Simulation summary

RhAs3 (space group Im-3) by DFT (r2SCAN) => bulk modulus 128 GPa [measured: bulk modulus = 130 GPa (skutterudite)]
FeZr₆Cl₁₅ (space group Im-3m) by r2SCAN+rVV10 => energy above hull 16 meV/atom, cohesive energy 4.76 eV/atom, density 3.58 g/cm³
Sr₆CdZr(BO₃)₆ (space group R-3), T = 300 K by DFT (r2SCAN) => lattice thermal conductivity within one 100 nm grain (a) 1.2 W/(m K), lattice thermal conductivity within one 100 nm grain (b) 1.2 W/(m K), lattice thermal conductivity within one 100 nm grain (c) 1.4 W/(m K)
Sr₂CaWN₄ (space group Pmn2₁) by r2SCAN shifted to the HSE06 gap => refractive index at 589 nm (along a) 2.31, refractive index at 589 nm (along b) 2.30, refractive index at 589 nm (along c) 2.28
wurtzite ZnTe, under +3.38% shear between [1-100] and [11-20] by hybrid DFT (HSE06) => calculated smallest direct gap 2.102 eV, energy relative to the unstrained cell 2.773 meV/atom, shear stress 0.802 GPa [measured: ZnTe (P63mc): band gap = 2.3 eV (nanostructure, micro-photoluminescence of single nanowires at room temperature)]
CaCoN₃ (space group C2/m) by DFT (r2SCAN) => field gradient Vzz (Ca) -1.49 ×10²¹ V/m², field gradient's asymmetry (Ca) 0.66, quadrupole coupling size (Ca) 1.47 MHz, highest NQR line (Ca) 0.301 MHz, field gradient Vzz (Co) -9.09 ×10²¹ V/m², field gradient's asymmetry (Co) 0.52
Mn₂WSe₄ (space group P1) by DFT (r2SCAN) => calculated band gap 0.00 eV
FeOSe (space group P2₁/c) by r2SCAN shifted to the HSE06 gap => refractive index at 589 nm (at 45° from c) 3.49, refractive index at 589 nm (at 30° from a) 3.95, refractive index at 589 nm (along b) 4.82
Sc₄AlC₂S (space group P-6m2) by DFT (r2SCAN) => unscreened plasma energy of free electrons 3.16 eV, least unscreened plasma energy over polarisations 0.15 eV, lowest plasmon 7.04 eV, sunlight absorbed by an opaque piece 57 %, daylight through a 10 nm film 37 %, width of hyperbolic range 0.29 eV
B3 BeS by DFT (r2SCAN) => mean linear thermal expansion (1000 K) 9.7 ppm/K, mean linear thermal expansion (1300 K) 9.9 ppm/K
C₂H₈N₆NiS₂ (space group P2₁/c) by DD-r2SCANH => calculated band gap 4.93 eV
6R-TaS₂ (space group R3m) by hybrid DFT (HSE06) => sizes of the largest moments within atomic spheres (Ta) 0.32 μB
RbPaOCl₄ (space group C2/m) by r2SCAN+rVV10 => volume 26.9 Å³ per atom
Ti5WRu6, (001) film, about 13 Å thick ({110} on the underlying cubic axes), with Al for the outermost Ru by DFT-PBEsol => density of states within about 0.2 eV of the Fermi level 0.586 states/eV per atom
AcNpHfO₆ (space group P-31c), 237Np nuclear gamma resonance (NGR) spectrum by DFT (r2SCAN) => isomer shift against NpAl2 (Np) -37 mm/s
FeNiSi (space group Pnma) by DFT (r2SCAN) => states at the Fermi level 0.33 per eV per atom
BaAg2Te2 (space group P-1) by r2SCAN+rVV10 shifted to the HSE06 gap => calculated onset above band gap 0.18 eV, onset of direct absorption at 10 per μm 2.40 eV, direct absorption at 589 nm 3.2 per μm, efficiency of an ideal solar cell 0.5 μm thick by direct absorption 23.9 %
KNi2Se3 (space group R-3m) by hybrid DFT (HSE06) => calculated band gap 1.02 eV
MgCuAs(100) surface (space group P4/nmm), MgCuAs-terminated, with MgCuAs beneath, from the bulk band edges by DFT (r2SCAN) => surface electron affinity 3.89 eV
Zn₂LaAs₂ (space group P-3m1) by r2SCAN+SOC => calculated band gap 0.00 eV
CsCa(CO₃)F (space group P-62m), T = 300 K by DFT (r2SCAN) => frequency below which heat is carried (90%) 267 cm-1
ScFeRh₄Ga₂ (space group P4/mmm) by DFT (r2SCAN) => states at the Fermi level per eV per atom of its element (Sc 3d) 0.083, states at the Fermi level per eV per atom of its element (Fe 3d) 0.40, states at the Fermi level per eV per atom of its element (Rh 4d) 0.22, states at the Fermi level per eV per atom of its element (Ga 4s) 0.006, states at the Fermi level per eV per atom of its element (Ga 4p) 0.10
Ca4Ir (space group I41/amd) by DFT (r2SCAN) => elastic constant (C11) 65.5 GPa, elastic constant (C12) 14.2 GPa, elastic constant (C13) 18.2 GPa, elastic constant (C33) 39.4 GPa, elastic constant (C44) 18.8 GPa, elastic constant (C66) 15.6 GPa
Pd₆SeS (space group Amm2), superlattice with 1/1 periodicity by PET-MAD-S 1.6 (machine-learned potential) => volume 16.3 Å³ per atom
α-quartz-type GaAsO₄ (space group P3₁21) by SCAN => isotropic shear modulus 22.5 GPa, isotropic Young's modulus 56.4 GPa, isotropic Poisson's ratio 0.256, elastic constant C11 54.8 GPa, elastic constant C12 23.3 GPa, elastic constant C13 24.9 GPa [measured: C11 = 59.32 GPa (single crystal, Brillouin spectroscopy), C12 = 21.1 GPa (single crystal, Brillouin spectroscopy)]
RaSi₇P₁₀ (space group P1) by DFT (r2SCAN) => density 3.23 g/cm³, energy above competing phases -46 meV/atom, cohesive energy 4.14 eV/atom
Dy₂O₃ (space group P-3m1), p-type carriers by r2SCAN + SOC => highest power factor over relaxation time (with a coefficient of at least 100 microvolt per K, 300 K) 13 ×10¹⁰ W/(m K² s)
Cr2N (space group P21/c) by DFT (r2SCAN) => mean Bader basin volume (Cr) 11.0 Å³, mean Bader basin volume (N) 9.5 Å³
MgZn8 (space group I4/mmm) by DFT (r2SCAN) => shear modulus 11.7 GPa, Young's modulus 33.5 GPa, Poisson ratio 0.43, density 6.80 g/cm³, hydrostatic bulk modulus 79.3 GPa, universal anisotropy index 9.3
La₃Ni₃Sn (space group P6₃/m) by DFT (r2SCAN) => unscreened plasma energy of free electrons 2.83 eV, least unscreened plasma energy over polarisations 1.60 eV, lowest plasmon 11.27 eV, plasmonic quality −ε1/ε2 at 633 nm 0.09, sunlight absorbed by an opaque piece 42 %, daylight through a 10 nm film 21 %
Cu₄CrS₄ (space group I-42m) by DFT (r2SCAN) => magnetisation 0.15 T, spin polarisation at Fermi level 100 %
NdBi₂O₄I (space group P4/mmm), conduction electrons by hybrid DFT (HSE06) => highest power factor over relaxation time (300 K) 2.3 ×10¹⁰ W/(m K² s), highest power factor over relaxation time (600 K) 6.5 ×10¹⁰ W/(m K² s), highest power factor over relaxation time (900 K) 12 ×10¹⁰ W/(m K² s)